Computed values

According to r2SCAN+U and HSE06, NiSn(BO3)2 (R-3) has a centre of the most intense infrared absorption band of 1245 cm^-1, an integrated intensity of the strongest infrared absorption band of 5350 km/mol, a summed IR intensity ΣI_IR of 8045 km/mol and a maximum polar-mode LO frequency ω_LO of 1406 cm^-1. At the r²SCAN level, ScCoSi3 (Cmmm) shows an avg. Im ε_inter for λ from 800 to 2500 nm of 20. According to PET-OMAD-S (machine-learned potential), Sc4AlGa3 (Cm) (at 20 GPa) has a frequency of the lowest Γ-point optical mode (negative values denote imaginary frequencies) of 55.83 cm^-1. According to r2SCAN+rVV10, CeHoH₂I₄ (P6̄m2, No. 187) has a Ce site magnetic moment without the 4f moments on Ho of 0.93 μB. At the r2SCAN+rVV10 level, the (001) facet of Cd₃(SH)S₂Cl (P2₁/m, No. 11) shows a semilocal electron affinity χ = E_vac − E_C of 4.21 eV and a VBM depth below vacuum (semi-local functional) of 6.30 eV. According to r²SCAN, YCu2Ge2 (I4/mmm) has a superconducting critical temperature T_c at μ* = 0.10 of 0.00 K and a superconducting critical temperature T_c at μ* = 0.16 of 0.00 K. According to r2SCANh, tellurium(VI) oxide (R3̄c, No. 167) has an E_form of -0.92 eV atom⁻¹. As measured, TeO3 (R-3c) has a formation enthalpy of -348 kJ/mol (298 K). According to r2SCAN+U, Ac5W2O12 (P1) has an energy above the hull (EAH) of 33 meV/atom and a density ρ of 8.71 g cm⁻³. At the r2SCAN+U level, BaCuCo₂F₈ (P1̄, No. 2) shows a mean Bader basin volume V_Bader of Ba of 24.9 Å^3, a mean Bader basin volume V_Bader of Cu of 9.4 Å^3, a mean Bader basin volume V_Bader of Co of 11.2 Å^3 and a mean Bader basin volume V_Bader of F of 14.5 Å^3. At the r2SCAN+D4+SOC level, Cs₃InP₂ (Ibam, No. 72) shows a cell volume per atom of 37.8 A^3/atom. When Cs3InP2 (P-1) is measured, the volume is 38.09 Å³/atom (diffraction). At the r²SCAN level, Ir₆Ga₃Sn₂B₂ (P6̄2m, No. 189) shows an E_form of -0.42 eV atom⁻¹. According to r²SCAN, YIrAl₄Si₂ (P4/mmm, No. 123) has a mean density of states in a window of roughly ±0.4 eV centred on E_F of 0.276 states/eV per atom. According to r2SCAN shifted to the HSE06 gap, AuGaS₂ (Cc, No. 9) has a calculated E_onset − E_g of 0.69 eV, a photon energy hν at the 10 per micron onset of direct absorption of 3.28 eV, an absorption coefficient at 589 nm from direct transitions of 0.00 per μm and a photovoltaic efficiency limit of a 0.5 μm film from direct optical transitions of 5.3 %. According to r²SCAN, MgCrN₂ (Pna2₁, No. 33) has a cell volume per atom of 11.7 A^3/atom. According to r²SCAN, Cu₂HfS₃ (C2/m, No. 12) has a m_h* along b of 0.58 m₀ and an effective mass of holes at an angle of 16° to [101] of 1.8 m₀. At the r²SCAN level, SrCaSi (Pnma, No. 62) (remark: without LO-TO splitting) shows a maximum zone-center phonon frequency (no LO-TO splitting) of 246 cm^-1. According to r²SCAN, BaMgAl₂Si (Imm2, No. 44) has a 5p orbital population per Ba atom (occupied states) of 6.0, a DOS-weighted average of E − E_F over occupied Ba 5p states of -13.80 eV, a 3p orbital population per Al atom (occupied states) of 2.6, a DOS-weighted average of E − E_F over occupied Al 3p states of -2.89 eV, a 3p orbital population per Si atom (occupied states) of 3.6 and a DOS-weighted average of E − E_F over occupied Si 3p states of -2.82 eV. According to r2SCAN+rVV10, InTe (P63/mmc) has a conduction-band effective mass parallel to the ab plane of 0.30 m₀ and an electron effective mass along [001] of 0.25 m₀. In the lab, InTe (tetragonal, I4/mcm) shows an electron mass of 0.09 m_e. According to r²SCAN, Na₃SrB₅O₁₀ (P1̄, No. 2) has a Pugh ratio (K/G) of 2.45, a speed of longitudinal sound waves of 5.58 km s⁻¹, a transverse sound velocity of 2.87 km s⁻¹, a mean acoustic wave velocity of 3.21 km s⁻¹, a θ_Debye of 422 K and a minimum phonon thermal conductivity of 1.2 W m-1 K-1. According to r²SCAN, Ba₂MgZn (P4/mmm, No. 123) has a bare conduction-electron plasma energy E_p of 4.14 eV, a smallest eigenvalue of the unscreened plasma frequency tensor of 4.06 eV, an energy of the lowest-lying plasmon of 7.87 eV, a plasmonic figure of merit −ε′/ε″ at 633 nm of 0.08, a solar absorptivity of the opaque material of 39 % and a visible light transmittance of a 10 nm film of 33 %. At the r2SCAN with HSE06 band edges level, Mg on Ca's site in CaMg2N2 (P-3m1) shows a N_unpaired (q = +1) of 1 and a N_unpaired (q = 0) of 0.00. At the r2SCAN shifted to the HSE06 gap level, Li₄Sr₃As₂P₂ (Immm, No. 71) shows a refractive index at 589 nm for light polarized along a of 3.09, an index of refraction along b at a wavelength of 589 nm of 3.07 and a refractive index at 589 nm for light polarized along c of 3.10. According to SevenNet-0 (machine-learned potential), IrAsTe (Pmn2₁, No. 31) has a Hill-averaged shear modulus G_H of 28.42 GPa, an isotropic Young's modulus in the Voigt–Reuss–Hill (VRH) scheme of 78.76 GPa, a ν_VRH of 0.385, a longitudinal sound speed in the polycrystalline material of 3.842 km s⁻¹, an aggregate shear-wave velocity V_S of 1.659 km s⁻¹ and an elastic Debye temperature θ_D of 201.8 K. According to r2SCAN+U, SrAg₂NpBr₈ (P1̄, No. 2) has an energy above the hull (EAH) of 28 meV/atom and a density ρ of 4.79 g cm⁻³. At the r²SCAN level, the (10-10) surface of BaCaMgF6 (P-31c) (ending in Mg (out of CaMg) over 2 F, 2 F, Ca (out of CaMg) and 2 F, from the bulk band edges) shows an E_vac − E_CBM of 1.22 eV. According to r2SCAN with spin–orbit coupling, holes in SnSiO3 (R-3) has a Seebeck coefficient α for a doping density of 1e+18/cm³ at 300 K of 388 uV/K, a Seebeck coefficient α for a doping density of 1e+19/cm³ at 300 K of 199 uV/K and a Seebeck coefficient α for a doping density of 1e+20/cm³ at 300 K of 62 uV/K. According to r²SCAN, barium metaniobate (C222₁, No. 20) (at 300 kelvin) has a κ_L of 2.0 W m-1 K-1, a lattice thermal conductivity κ_pure of isotopically pure material of 2.0 W m-1 K-1, a lattice thermal conductivity κ_L for 100 nm grains of 1.7 W m-1 K-1, a lattice thermal diffusivity of 0.84 mm²/s, an isochoric volumetric heat capacity of 2.34 MJ/(m³ K) and a C_v-weighted anharmonic phonon linewidth as % of frequency of 3.7. According to r2SCAN+rVV10 with HSE06 band edges, Cs on Er's site in CsErZnSe3 (Cmcm) (remark: further charges may be stable) has an emission linewidth at 300 K for electron capture by the -1 charge state of 0.43 eV. At the rev-vdW-DF2 level, AuPS₂ (Pm, No. 6) shows a cell volume per atom of 22.1 A^3/atom. According to Boltzmann equation in PET-MAD, on a structure that the potential relaxed and DFT didn't, rhodium orthovanadate (Cmcm, No. 63) (temperature: 300, grain: 50) has a proportion of lattice thermal conductivity due to interband phonon tunnelling at 300 K (Boltzmann transport, machine-learned interatomic potential) of 0.63 %, a four-phonon scattering fraction for heat-carrying phonons at 300 K (BTE, MLIP) of 4.6 %, a Λ_50 at 300 K (phonon BTE, MLIP) of 101.1 nm, an a-axis lattice thermal conductivity at 300 K (BTE, machine-learned potential) of 24.30 W m-1 K-1, a BTE-calculated LTC along the b axis at 300 K using a machine-learning force field (MLFF) of 22.46 W m-1 K-1 and a lattice thermal conductivity along [001] at 300 K obtained by solving the BTE with MLIP force constants of 33.56 W m-1 K-1. At the GGA-PBEsol level, Zr₄TiZn (P4/mmm, No. 123) shows a frequency of the lowest Γ-point optical mode (negative values denote imaginary frequencies) of 60.50 cm^-1, a basal-plane resistivity due to electron-phonon scattering at 300 K of 62.38 uOhm cm, a phonon-limited resistivity along the c axis at 300 K of 130.6 uOhm cm, a λ_ep of 0.935 and an electronic MFP λ_e (T = 300 K) of 1.743 nm. At the r2SCAN+rVV10 level, the WB (001)/SrZn₂As₂ (0001) interface (remark: this method failed a lab check: work of separation) shows a work of separation per unit area of 1.39 J m⁻².